Simulation summary

Compound & Symmetry & System & Theory & Remark & Result & expt. \\
\hline
ZnMgYLa & F-43m & - & r²SCAN & - & electronic density of states at the Fermi level N(EF) 1.10 per eV per atom & - \\
V5WMn4 & P4/mmm & - & r²SCAN & - & N_3d(EF) of V in states/(eV·V atom) 0.45; N_5d(EF) of W in states/(eV·W atom) 0.25; N_3d(EF) of Mn in states/(eV·Mn atom) 0.28 & - \\
CuAu-I ordered In0.5Ga0.5As & - & point defect As_In & r2SCAN+rVV10 with HSE06 band edges & further charges may be stable & unpaired electron count at charge +2 0.00; unpaired electron count at charge +1 1; unpaired electron count at charge 0 0.00 & - \\
ZrCe2O6 & P-3m1 & - & PBEsol & - & formation energy from the elements -3.47 eV atom⁻¹ & - \\
LiPb2BiO4 & Pmmn & - & HSE06 & - & theoretical E_gap 2.63 eV & - \\
SnSrBaO4 & Cmcm & point defect Ag_Sr, substitution level 1/6 & PET-OMat-S (machine-learned potential) & - & substitution energy 6.10 eV & - \\
GaSF & P3m1 & - & G0W0+BSE & - & RI at 589 nm (incl. excitons) 2.068 & - \\
InPbCrF6 & P3 & - & rVV10 & - & softest optical mode frequency at q = 0 (negative if unstable) 68.15 cm-1 & - \\
CaGaO4B & Ccc2 & - & r²SCAN & - & Fröhlich polaron constant α of conduction electrons 2.44; binding energy of the electron polaron 158 meV; polaron-renormalized electron effective mass 0.84 m0; Fröhlich α (holes) 14.3; average longitudinal optical (LO) phonon energy 62 meV & - \\
Ga2Mg2SeS4 & P-3m1 & - & evGW0 from r2SCAN & - & smallest direct gap from eigenvalue self-consistent GW0 2.21 eV & - \\
TaTi8AlCa10Si10O50 & P-1 & - & r²SCAN & - & DOS effective mass md* of the conduction band 3.2 m0; NC (300 K) 1.5e+20 cm^-3; energy difference between the first and second conduction bands 0.00 eV; effective mass (holes) 3.8 m0; hole density-of-states effective mass 2.7 m0; effective density of states in the valence band at 300 K 1.1e+20 cm^-3 & - \\
NaScGeO4 & I-4 & - & r2SCAN+rVV10 & - & volume 15.8 Å3/atom & - \\
Ag2Pd6La3 & Im-3m & - & r²SCAN & - & number of electrons outside the atoms per formula unit 0.14 & - \\
alpha-iron disilicide & - & - & r²SCAN & - & volume 12.2 Å3/atom & volume 12.47 Å³/atom (diffraction) \\
YbSrI4 & P2/m & - & r2SCAN+rVV10 & - & volume 42.5 Å3/atom & - \\
Al2Ga2BP5 & Cm & - & SCAN & doubtful: it includes the strain energy of another functional's geometry & formation energy from the elements -0.46 eV atom⁻¹ & - \\
RhY6P2S3 & C2/m & - & r²SCAN & - & real permittivity ε′ at 633 nm 4.1; dielectric loss factor ε″ at 633 nm wavelength 7.3 & - \\
C6H18N2O10Te2V2 & P2_1/c & - & r2SCAN+U+rVV10 & - & number of electrons in occupied 5p states per Te atom 1.8; barycentre of the filled part of the Te 5p band referenced to the valence band edge Ev -4.06 eV & - \\
GdCmS3 & Pnma & - & r²SCAN & - & total magnetic moment 0.00 μB per formula unit & - \\
perovskite potassium magnesium trifluoride & - & point defect H_i & r2SCAN with HSE06 band edges & - & PL band width W(300 K) for hole capture by the 0 state 1.24 eV & - \\
monoclinic germanium monoarsenide (20-1) surface & - & terminated by As over 2 As & r2SCAN+rVV10 & - & theoretical surface electronic gap 0.65 eV & - \\
Ba4CoRe2O12 & R-3m & - & r2SCAN+U & - & magnetisation μ0M 0.13 T & saturation moment per atom 0.08421 μB (powder, 1.8 K, SQUID saturation magnetization) \\
ordered Ta0.5Nb0.5Mo & F-43m & - & PBEsol & - & electron-phonon resistivity at 300 K 5.2 μΩ-cm & - \\
Al4Ni5Zr & P4/mmm & - & r²SCAN & - & imaginary part of the interband dielectric function at 0.5 eV 39; imaginary part of the interband dielectric function at 0.75 eV 22; imaginary part of the interband dielectric function at 1 eV 17; imaginary part of the interband dielectric function at 1.25 eV 11; imaginary part of the interband dielectric function at 1.5 eV 9.2; imaginary part of the interband dielectric function at 2 eV 9.6 & - \\